First-principles data

Rh3Pb7 (space group Im-3m)
functional: a learned potential, quasi-harmonic to first order, at constant pressure, on a structure that the potential relaxed and DFT didn't
heat capacity at constant pressure at 300 K by a learned potential: 252 J/(mol K)

IrCo₃As₄ (space group Pm)
functional: a learned potential, quasi-harmonic to first order, at constant pressure, on a structure that the potential relaxed and DFT didn't
heat capacity at constant pressure at 300 K by a learned potential: 189.6 J/(mol K)

Bi₂NdNa₃ (space group P3̄m1)
functional: PET-OMat, quasi-harmonic to first order, at constant pressure (on a structure that the potential relaxed and DFT didn't)
heat capacity at constant pressure at 300 K by a learned potential: 155.4 J/(mol K)

Na2CdO2 (space group Pna21)
functional: a learned potential, quasi-harmonic to first order, at constant pressure, on a structure that the potential relaxed and DFT didn't
heat capacity at constant pressure at 300 K by a learned potential: 112.5 J/(mol K)

Zr₂MnCs₄Cl₁₂ (space group R3̄m)
functional: a learned potential, quasi-harmonic to first order, at constant pressure, on a structure that the potential relaxed and DFT didn't
heat capacity at constant pressure at 300 K by a learned potential: 481 J/(mol K)

monticellite (MgCaSiO₄) (space group Pnma)
functional: a learned potential, quasi-harmonic to first order, at constant pressure, on a structure that the potential relaxed and DFT didn't
heat capacity at constant pressure at 300 K by a learned potential: 121.8 J/(mol K)
observed: heat capacity 123 J/(mol K) (monticellite, 298 K)

CoZnO₂ (space group R3̄m)
functional: a learned potential, quasi-harmonic to first order, at constant pressure, on a structure that the potential relaxed and DFT didn't
heat capacity at constant pressure at 300 K by a learned potential: 85.6 J/(mol K)

Zn₈MoMg (space group P3̄m1)
functional: a learned potential, quasi-harmonic to first order, at constant pressure, on a structure that the potential relaxed and DFT didn't
heat capacity at constant pressure at 300 K by a learned potential: 246 J/(mol K)

OsTe₂ (space group Pa3̄)
functional: a learned potential, quasi-harmonic to first order, at constant pressure, on a structure that the potential relaxed and DFT didn't
heat capacity at constant pressure at 300 K by a learned potential: 71.4 J/(mol K)

Rb₄I₃Br (space group Pm3̄m)
functional: a learned potential, quasi-harmonic to first order, at constant pressure, on a structure that the potential relaxed and DFT didn't
heat capacity at constant pressure at 300 K by a learned potential: 206.4 J/(mol K)

CuZr₂Sb₃ (space group P4̄m2)
functional: a learned potential, quasi-harmonic to first order, at constant pressure, on a structure that the potential relaxed and DFT didn't
heat capacity at constant pressure at 300 K by a learned potential: 146.4 J/(mol K)

Th2MoC2 (space group I4/mmm)
functional: PET-OMat, quasi-harmonic to first order, at constant pressure (on a structure that the potential relaxed and DFT didn't)
heat capacity at constant pressure at 300 K by a learned potential: 110.5 J/(mol K)

CoLi₃O₄ (space group P1̄)
functional: a learned potential, quasi-harmonic to first order, at constant pressure, on a structure that the potential relaxed and DFT didn't
heat capacity at constant pressure at 300 K by a learned potential: 152.8 J/(mol K)

Zn₃Cd₈Hg₆La₂ (space group R3̄m)
functional: a learned potential, quasi-harmonic to first order, at constant pressure, on a structure that the potential relaxed and DFT didn't
heat capacity at constant pressure at 300 K by a learned potential: 492 J/(mol K)

InLi₃ (space group Fm3̄m)
functional: a learned potential, quasi-harmonic to first order, at constant pressure, on a structure that the potential relaxed and DFT didn't
heat capacity at constant pressure at 300 K by a learned potential: 92.0 J/(mol K)

Nd3N2Se (space group P-3m1)
functional: a learned potential, quasi-harmonic to first order, at constant pressure, on a structure that the potential relaxed and DFT didn't
heat capacity at constant pressure at 300 K by a learned potential: 138.6 J/(mol K)

Ta₆ZrB₄C₅ (space group R3̄m)
functional: a learned potential, quasi-harmonic to first order, at constant pressure, on a structure that the potential relaxed and DFT didn't
heat capacity at constant pressure at 300 K by a learned potential: 282 J/(mol K)

Au₄BaAs₁₂ (space group Im3̄)
functional: a learned potential, quasi-harmonic to first order, at constant pressure, on a structure that the potential relaxed and DFT didn't
heat capacity at constant pressure at 300 K by a learned potential: 413 J/(mol K)

Be₃B₂N (space group P6̄m2)
functional: a learned potential, quasi-harmonic to first order, at constant pressure, on a structure that the potential relaxed and DFT didn't
heat capacity at constant pressure at 300 K by a learned potential: 83.4 J/(mol K)

Au₄Ag₃MgPr₂ (space group R3̄m)
functional: a learned potential, quasi-harmonic to first order, at constant pressure, on a structure that the potential relaxed and DFT didn't
heat capacity at constant pressure at 300 K by a learned potential: 251 J/(mol K)

Pd₃Ba₂Ge₅ (space group Ibam)
functional: a learned potential, quasi-harmonic to first order, at constant pressure, on a structure that the potential relaxed and DFT didn't
heat capacity at constant pressure at 300 K by a learned potential: 247 J/(mol K)

AlLa₄Se₃ (space group Pm3̄m)
functional: a learned potential, quasi-harmonic to first order, at constant pressure, on a structure that the potential relaxed and DFT didn't
heat capacity at constant pressure at 300 K by a learned potential: 193.6 J/(mol K)

Ni2In3 (space group P-3m1)
functional: a learned potential, quasi-harmonic to first order, at constant pressure, on a structure that the potential relaxed and DFT didn't
heat capacity at constant pressure at 300 K by a learned potential: 122.5 J/(mol K)

Al
functional: PET-OMAD, quasi-harmonic to first order, at constant pressure (on a structure that the potential relaxed and DFT didn't)
heat capacity at constant pressure at 300 K by a learned potential: 23.7 J/(mol K)
observed: heat capacity 24.2 J/(mol K) (fcc, 273 to 373 K)

T′-Sm2CuO4 (space group I4/mmm)
functional: a learned potential, quasi-harmonic to first order, at constant pressure, on a structure that the potential relaxed and DFT didn't
heat capacity at constant pressure at 300 K by a learned potential: 148.4 J/(mol K)
observed: heat capacity 157.9 J/(mol K) (polycrystal, 298 K, DSC)

Zn₃Hg₄Tm₂ (space group C2/m)
functional: a learned potential, quasi-harmonic to first order, at constant pressure, on a structure that the potential relaxed and DFT didn't
heat capacity at constant pressure at 300 K by a learned potential: 227.7 J/(mol K)

LaB₂C₂ (space group P4/mbm)
functional: a learned potential, quasi-harmonic to first order, at constant pressure, on a structure that the potential relaxed and DFT didn't
heat capacity at constant pressure at 300 K by a learned potential: 71.5 J/(mol K)

FeLi₂IO₆ (space group R3̄)
functional: PET-OMat, quasi-harmonic to first order, at constant pressure, on a structure that the potential relaxed and DFT didn't
heat capacity at constant pressure at 300 K by a learned potential: 194 J/(mol K)

Zn₃Ag₄Tm₂ (space group C2/m)
functional: a learned potential, quasi-harmonic to first order, at constant pressure, on a structure that the potential relaxed and DFT didn't
heat capacity at constant pressure at 300 K by a learned potential: 225.0 J/(mol K)

LuNd₃N₃ (space group Pm3̄m)
functional: a learned potential, quasi-harmonic to first order, at constant pressure, on a structure that the potential relaxed and DFT didn't
heat capacity at constant pressure at 300 K by a learned potential: 158.9 J/(mol K)

Ni₃MgB (space group Pm3̄m)
functional: PET-OMat, quasi-harmonic to first order, at constant pressure (on a structure that the potential relaxed and DFT didn't)
heat capacity at constant pressure at 300 K by a learned potential: 106.0 J/(mol K)

Tl₃Hg₄Pd₂Pr (space group I4/mmm)
functional: a learned potential, quasi-harmonic to first order, at constant pressure, on a structure that the potential relaxed and DFT didn't
heat capacity at constant pressure at 300 K by a learned potential: 255 J/(mol K)